| formula | symmetry | case | functional | remark | result | lab value |
|---|---|---|---|---|---|---|
| cubic Cs2AgAlBr6 | Fm-3m | - | hybrid DFT (HSE06) | - | magnetic moment 0.00 μ_B/atom | - |
| C15 TiCr2 | - | uniaxial [111] strain of -2.4% | DFT-PBEsol | doubtful: the k-mesh, or the interpolation on it, may be too coarse | density of electronic states g(E) within roughly 0.2 eV on either side of the Fermi level 0.543 states/eV per atom | - |
| tetragonal YZrIr2Al | I-4m2 | ε = +2.4% along [001], all other strain components zero | DFT-PBEsol | - | softest optical mode frequency at q = 0 (negative if unstable) 82.29 1/cm | - |
| orthorhombic VIr2Al8 (123) surface | Immm | terminated by VIr2Al8 over VIr2Al8 | DFT (r2SCAN) | - | E_vac − EF 4.57 eV | - |
| orthorhombic YNiGe | Pnma | - | DFT (r2SCAN) | - | TCR at room temperature 0.36 % per K; volume resistivity at 77 K 6.5 μΩ·cm; resistivity of a 8 nm nanowire along the most favorable of the three axes at room temperature 39 μΩ·cm; current-weighted MFP at room temperature 4.9 nm; Drude relaxation time at room temperature 9.6 fs; electronic thermal conductivity LσT at room temperature (Wiedemann–Franz) 19 W m⁻¹ K⁻¹ | - |
| rhombohedral K4PtAs2 | R-3m | - | r2SCAN+rVV10 | - | r.m.s. amplitude of thermal vibration of K along the c-axis at T = 298 K 0.193 angstrom; √⟨u_⊥c²⟩ of K at 298 K 0.166 angstrom; r.m.s. amplitude of thermal vibration of Pt along the c-axis at T = 298 K 0.147 angstrom; √⟨u_⊥c²⟩ of Pt at 298 K 0.136 angstrom; r.m.s. amplitude of thermal vibration of As along the c-axis at T = 298 K 0.145 angstrom; √⟨u_⊥c²⟩ of As at 298 K 0.164 angstrom | - |
| tetragonal Rh5NiAl4 (110) surface | P4/mmm | t_film = 6.3 Å | DFT (r2SCAN) | - | density of electronic states g(E) within roughly 0.2 eV on either side of the Fermi level 0.520 states/eV per atom; near-EF spin polarization -15.40 %; maximum site-projected spin moment 1.146 μ_B | - |
| rhombohedral Ag3VSe3S | R3m | F on the S site (F_S), at the chemical potential limit most favorable to the defect | r2SCAN+rVV10 with HSE06 band edges | - | defect formation energy at the valence band maximum (q = +1) 1.21 eV; defect formation energy at the valence band maximum (q = 0) 1.31 eV; defect formation energy at the valence band maximum (q = -1) 2.72 eV | - |
| tetragonal Mg2InTaN4 | I-42m | - | DFT (r2SCAN) | - | average volume per atom 13.7 Å³/atom | - |
| monoclinic Ag2ZnSiO4 | Pc | (001)-plane biaxial strain: +1.5% | DFT-PBEsol | - | average volume per atom 12.9 Å³/atom | unstrained Ag2ZnSiO4 (Pc): volume = 12.98 Å³/atom (diffraction) |
| monoclinic ordered Sc2Se0.5S2.5 | C2/m | - | DFT (r2SCAN) | - | electron effective mass along b 0.29 m_e; electron m* (∥ c) 0.31 m_e | - |
| tetragonal Ba3SrNi2P2O12 | P-4m2 | - | v2-sregTM | - | magnetic moment 0.30 μ_B/atom | - |